{"compound": "trigonal sodium titanium aluminum telluride (Na₂TiAlTe₄)", "space_group": "P3̄m1", "system": "1/1 SL", "method": "DFT-LDA", "remark": "doubtful: it includes the strain energy of another functional's geometry", "formation energy [eV per atom]": -0.70}
{"compound": "sanmartinite (ZnWO₄)", "method": "HSE06 with spin-orbit coupling where it matters, at 300 K", "density-of-states mass of the holes in HSE06 [mₑ]": 6.74}
{"compound": "tetragonal silver magnesium tin sulfide (Ag₂MgSnS₄)", "space_group": "P4̄2m", "system": "free holes", "method": "HSE06 with spin–orbit coupling", "highest power factor over relaxation time (with a coefficient of at least 100 microvolt per K, 300 K) [×10¹⁰ W/(m K² s)]": 12}
{"compound": "cubic tantalum zinc nitride (Ta₃Zn₂N)", "space_group": "P4₁32", "system": "(100) face, outermost layer TaN, subsurface Zn and, on the other side, outermost layer Zn, subsurface Ta", "method": "r2SCAN meta-GGA", "mean surface energy [J/m²]": 2.84, "mean tensile surface stress averaged over directions [N/m]": 2.3}
{"compound": "triclinic calcium silver fluoride (CaAgF₆)", "space_group": "P1̄", "method": "r2SCAN meta-GGA", "electron density of states mass [m_e]": 13, "effective density of conduction states at 300 K [per cm³]": 1.2e+21, "distance to the next conduction band of its spin [eV]": 0.00, "hole mass [m_e]": 1.7, "hole density of states mass [m_e]": 6.9, "effective density of valence states at 300 K [per cm³]": 4.5e+20}
{"compound": "full-Heusler FeCo₂Ga", "system": "uniaxial strain ε = +1.5% along [111]", "method": "r2SCAN meta-GGA", "lowest optical phonon at the zone centre (negative if imaginary) [cm⁻¹]": 213.9}
{"compound": "Ag16Al16GeSe23S8", "space_group": "P2", "method": "r2SCANh", "theoretical band gap [eV]": 1.28}
{"compound": "monoclinic C₈H₁₃NO₂", "space_group": "P2₁", "method": "r2SCAN+rVV10", "electron density of states mass [m_e]": 4.7, "effective density of conduction states at 300 K [per cm³]": 2.6e+20, "distance to the next conduction band [eV]": 0.00, "hole mass [m_e]": 11, "hole density of states mass [m_e]": 8.2, "effective density of valence states at 300 K [per cm³]": 5.8e+20}
{"compound": "monoclinic zirconium titanium oxide (ZrTi₂O₆)", "space_group": "Cm", "expt.": "ZrTi2O6 (srilankite, Pbcn): density 4.77 g/cm³", "method": "r2SCAN meta-GGA", "shear modulus [GPa]": 66.0, "Young's modulus [GPa]": 176, "Poisson ratio": 0.33, "density [g/cm³]": 4.52, "hydrostatic bulk modulus [GPa]": 175, "universal anisotropy index": 0.87}
{"compound": "cubic zirconium niobium nitride (Zr₃NbN₄)", "space_group": "Pm3̄m", "method": "HSE06 hybrid DFT", "theoretical band gap [eV]": 0.00}
{"compound": "monoclinic cesium bismuth uranium sulfide (Cs₂Bi₂US₆)", "space_group": "C2/m", "method": "r2SCAN+rVV10", "shear modulus [GPa]": 17.4, "Young's modulus [GPa]": 44.8, "Poisson ratio": 0.29, "density [g/cm³]": 5.23, "hydrostatic bulk modulus [GPa]": 34.3, "universal anisotropy index": 1.0}
{"compound": "monoclinic LaAsO₃", "space_group": "P2₁/m", "method": "HSE06 hybrid DFT", "formation energy [eV per atom]": -2.53}
{"compound": "trigonal barium ruthenium zinc hydride (BaRuZnH₆)", "space_group": "P312", "method": "r2SCAN meta-GGA", "volume [Å³ per atom]": 11.7}
{"compound": "CaBi2PdO6", "space_group": "R3", "system": "at 300 K", "method": "r2SCAN meta-GGA", "median free path (heat carriers) [nm]": 14, "median speed (heat carriers) [km/s]": 2.1, "median lifetime (heat carriers) [ps]": 6.0}
{"compound": "ilmenite-type LiAsO₃", "space_group": "R3̄", "system": "electron carriers", "method": "HSE06 with spin–orbit coupling", "highest power factor over relaxation time (300 K) [×10¹⁰ W/(m K² s)]": 3.1, "highest power factor over relaxation time (600 K) [×10¹⁰ W/(m K² s)]": 8.4, "highest power factor over relaxation time (900 K) [×10¹⁰ W/(m K² s)]": 15}
{"compound": "glassy 56.6SiO₂–25.8Al₂O₃–17.6ZrO₂ (mol%)", "method": "r2SCAN+rVV10", "remark": "a learned potential made the glass", "electronic dielectric constant": 2.71, "static dielectric constant": 7.45}
{"compound": "monoclinic LuInSc₂Tl₄Se₈", "space_group": "C2/m", "method": "DFT (PBEsol)", "energy of mixing from LuScTl2Se4 and InScTl2Se4 in the P2/m structure [meV/atom]": 6.515}
{"compound": "M-NdTaO₄", "expt.": "electronic permittivity 4.57 (M-type fergusonite, I2/a, ceramic, 300 K, infrared reflectivity fit)", "method": "HSE06 hybrid DFT", "electronic permittivity": 4.06, "refractive index": 2.02, "birefringence": 0.094, "reflectance below the gap": 0.113, "electronic polarisability [Å³ per formula unit]": 9.61}
{"compound": "C2H12BI3N2", "space_group": "P21/m", "method": "r2SCAN+rVV10", "electron mass (along c) [m_e]": 0.069, "electron mass (along b) [m_e]": 10}
{"compound": "monoclinic CuHg(SeO₃)₂", "space_group": "P2₁/c", "method": "SCAN", "net magnetic moment [μB per atom]": 0.10}
{"compound": "triclinic C₁₆H₁₃ClO₂", "space_group": "P1", "method": "r2SCAN+rVV10", "volume [Å³ per atom]": 9.9}
{"compound": "ZnO", "space_group": "P63mc", "system": "Zr migration by the interstitial mechanism, wurtzite, charge +4", "method": "r2SCAN meta-GGA", "remark": "In r2SCAN another form that isn't compact lies up to 0.4 eV below the one that the barrier counts from", "migration barrier (within the (0 0 1) plane) [eV]": 1.39, "upper bound on the migration barrier (in all three dimensions) [eV]": 1.81}
{"compound": "PdCu4", "space_group": "P42/m", "method": "r2SCAN meta-GGA", "shear modulus [GPa]": 50.9, "Young's modulus [GPa]": 139, "Poisson ratio": 0.36, "density [g/cm³]": 9.80, "hydrostatic bulk modulus [GPa]": 168, "universal anisotropy index": 1.8}
{"compound": "cubic NbCoCuAl intermetallic", "space_group": "F4̄3m", "method": "r2SCAN meta-GGA", "formation energy [eV per atom]": -0.26}